Measured properties

Task: give the experimental result for Ta5Si3 (I4/mcm, Z = 4, diffraction).
Answer: unit-cell volume 504.3 Å³, or 15.76 Å³ per atom

Task: give the experimental result for Co (P63/mmc, 2 atoms per cell, 293 K).
Answer: unit-cell volume 22.15 Å³, or 11.07 Å³ per atom